Calculated properties

At the PBEsol, harmonic, at constant volume level, BaMg2As2 in I4/mmm, No. 139 (element: Ba) shows a vibrational heat capacity at 298 K from PBEsol harmonic phonon calculations of 117.0 J/(mol K).

At the PET-OMAD-S (machine-learned potential) level, Ta3Nb in Fm-3m shows a mean linear thermal expansivity at 300 K of 8.090 ppm/°C, a Grüneisen γ(300 K) of 1.794, a heat capacity at constant pressure (300 K) of 98.24 J/(mol K) and an entropy S at T = 298.15 K of 168.16 J/(mol K).

At the PET-OMAD-S (machine-learned potential) level, Ta3TiC4 in P4/mmm, No. 123 shows a lowest zone-center optical phonon frequency (negative if imaginary) of 102.8 cm^-1, a mean linear thermal expansivity at 300 K of 5.269 ppm/°C, a linear thermal expansion coefficient perpendicular to the c axis at 300 K of 6.385 ppm/°C, a linear thermal expansivity along c at 300 K of 3.039 ppm/°C, a Grüneisen γ(300 K) of 1.666 and a heat capacity at constant pressure (300 K) of 145.44 J/(mol K).

According to GGA-PBEsol, V in Im-3m has a mean linear thermal expansivity at 300 K of 8.024 ppm/°C, a Grüneisen γ(300 K) of 1.533, a heat capacity at constant pressure (300 K) of 24.59 J/(mol K) and an entropy S at T = 298.15 K of 30.01 J/(mol K). Experiment gives V (Im-3m) a linear thermal expansion coefficient of 8 10⁻⁶/K (at STP), a Grüneisen parameter of 1.36 (298 K, heat capacity taken from Debye model, expansion and bulk modulus), a heat capacity of 24.9 J/(mol K) (298.15 K, evaluated compilation) and a standard entropy of 7.05 cal/(mol K) (bcc, 298 K).